Computed values

CdICl$_2$ (P$\bar{1}$) was studied in r2SCAN+rVV10, where its volume equals 31 Å³ per atom.
BiIn$_3$Te$_2$ (I4/mmm) was studied in r2SCAN+rVV10, where its volume equals 30 Å³ per atom.
Sr$_2$ScGaTe$_5$ (Cmc2$_1$) was studied in r2SCAN+rVV10, where its volume equals 32 Å³ per atom.
Within r2SCAN+rVV10, ZrTaTe$_4$ (C2/m) is found to have a volume of 29 Å³ per atom.
Within GGA-PBEsol, Y4Ir2AgAuC2 (I4/mmm) is found to have a volume of 19 Å³ per atom.
Li2AgOsCl8 (P-1) was studied in r2SCAN+rVV10, where its volume equals 22 Å³ per atom.
Within HSE06 hybrid DFT, NiAu4 (I4/m) is found to have a volume of 16 Å³ per atom.
CsCl-type ScRu was studied in r2SCAN meta-GGA, where its volume equals 16 Å³ per atom. Experimentally, it has a volume of 16.43 Å³/atom (diffraction).
Within r2SCAN meta-GGA, La$_2$CSe (P6$_3$/mmc) is found to have a volume of 25 Å³ per atom.
Within r2SCAN meta-GGA, IrPdCuGa (F-43m) (-1% biaxial strain in the (001) plane) is found to have a volume of 13 Å³ per atom.
Cu$_2$InGaSe$_4$ (I$\bar{4}$2m) was studied in SevenNet-l3i5 (machine-learned potential), where its volume equals 24 Å³ per atom.
cadmium diphosphide (Pna2$_1$) (uniaxially strained by -1.5% along [010]) was studied in PET-OMat-S+D3(BJ) (machine-learned potential), where its volume equals 23 Å³ per atom. Experiment gives unstrained CdP2 (Pna21) a volume of 23.07 Å³/atom (diffraction).
Within WC, tetragonal GeS2 (I-42d) is found to have a volume of 23 Å³ per atom. In the lab, it shows a volume of 22.88 Å³/atom (diffraction).
Fe6Co2Pt3Ni (Amm2) was studied in EAM (force field), where its volume equals 12 Å³ per atom.
Rb$_2$Na$_4$Co$_2$O$_5$ (P4$_2$/mnm) was studied in r2SCAN+U, where its volume equals 16 Å³ per atom. As measured, it has a volume of 16.47 Å³/atom (diffraction).
Within r2SCAN meta-GGA, Ca2MnWN4 (Pmn21) is found to have a volume of 15 Å³ per atom.